Simulation summary

According to HSE, Sr2LaNbO6 (C2/m, monoclinic) has a calculated direct band gap of 4.909 eV. At the r²SCAN level, RbCmO2 (R-3m, rhombohedral) shows an abs(m_s) on Cm (SOC) of 6.23 μ_B. According to HSE, the nitrogen–vacancy complex (N_O–Va_Al) in rhombohedral lanthanum aluminate (R-3c, rhombohedral) has a pairing energy (positive means attraction) for neutral defects of 4.11 eV. At the r²SCAN with HSE06's shift level, a-Zr0.69Ba0.16Nb0.15O1.915 (remark: a learned potential made the glass) shows a calculated E_g (Tauc) of 4.609 eV and a refractive index at 633 nm of 2.117. At the r²SCAN level, Hf2Fe2Si2C (C2/m, monoclinic) shows a N(E_F) of 0.35 per eV per atom. According to r²SCAN+rVV10, C14H16N2O2 (P21, monoclinic) has a N 2p electron count per atom (filled states) of 3.4 and a barycentre of the filled part of the N 2p band referenced to the valence band edge E_v of -4.32 eV. According to r²SCAN with spin–orbit coupling, BaSr2As4 (Fdd2) (remark: The undoped crystal's own electrons and holes change the coefficient by 10 μV/K or more up to 10¹⁸ per cm³ at 600 K and up to 10¹⁹ at 900 K, and the second set's often at heavier doping and lower temperature too. Those values, of which some even have their sign reversed, hang on the gap, and on giving electrons and holes the same relaxation time. r2SCAN usually makes a gap too narrow. HSE06 gives these bands a gap of 1.11 eV) has an intrinsic carrier concentration n_i at T = 600 K of 7.3e+16 cm^-3 and an intrinsic carrier concentration n_i at T = 900 K of 2e+18 cm^-3. According to MACE-MPA-0 (machine-learned potential), bcc potassium has an atomic volume of 74.8 Å³ per atom. As measured, K (Im-3m) has a volume of 72.23 Å³/atom (78 K, diffraction).